Compound; Symmetry; System; Method; Remark; Result; experiment
rhombohedral CrBr3; -; 2D sheet, 2L; DFT-LDA; doubtful; average electron effective mass 5.01 m_0; -
Cd2Rh; P4/mmm, tetragonal; -; PBEsol with the coupling to phonons; -; Sommerfeld coefficient 2.62 mJ/(mol K²); -
AlAcSi; P-6m2, hexagonal; -; GGA-PBE; -; "density 6.23 g/cm^3; ΔE vs. competing phases -89 meV/atom; E_coh per atom 4.47 eV atom⁻¹; electronic DOS g(E_F) 0.23 per eV per atom"; -
cristobalite-like BPO4; -; -; GGA-PBEsol; -; volume per atom 10.7 A^3/atom; volume = 10.38 Å³/atom (diffraction)
elpasolite FeKRb2F6; -; at the lattice parameters of Rb2KScF6; GGA-PBEsol; doubtful; hole conductivity effective mass (directional harmonic mean) 3.669 m_0; -
rock-salt ScS; Fm-3m; at 8 GPa; DFT-LDA; without LO-TO splitting; ω_max(Γ) 381 cm⁻¹; -
ZnAl2O4 spinel; Fd-3m; -; r²SCAN; -; "density 4.62 g/cm^3; ΔE vs. competing phases -66 meV/atom; E_coh per atom 5.75 eV atom⁻¹"; density = 4.58 g/cm³ (293 K)
Hf2CaSrO6; R3, rhombohedral; -; r²SCAN; -; "density 7.21 g/cm^3; ΔE vs. competing phases 21 meV/atom; E_coh per atom 7.00 eV atom⁻¹"; -